Calculated properties

ScSi2NbO8 [I-4m2, #119], -1.2% biaxial strain in the (110) plane / PBEsol / atomic volume 10.3 Å3/atom
PtPdEu [Cmcm, #63] / r2SCAN / atomic volume 19.5 Å3/atom
TaZrGe2 [P4/mmm, #123] / PW91 / atomic volume 19.2 Å3/atom
L12 zirconium trialuminide / PBE / atomic volume 17.3 Å3/atom; vs expt.: ZrAl3 (I4/mmm): volume = 17.26 Å³/atom (diffraction)
GaPdTiLi [F-43m, #216] / HSE06 / atomic volume 14.1 Å3/atom
PrKO2 [R-3m, #166] / HSE06 / atomic volume 18.2 Å3/atom; vs expt.: volume = 17.83 Å³/atom (diffraction)
PbHfF6 [Cmme] / r2SCAN / atomic volume 13.9 Å3/atom
Tl [P63/mmc] / PBE / atomic volume 31.1 Å3/atom; vs expt.: volume = 28.04 Å³/atom (5 K, diffraction)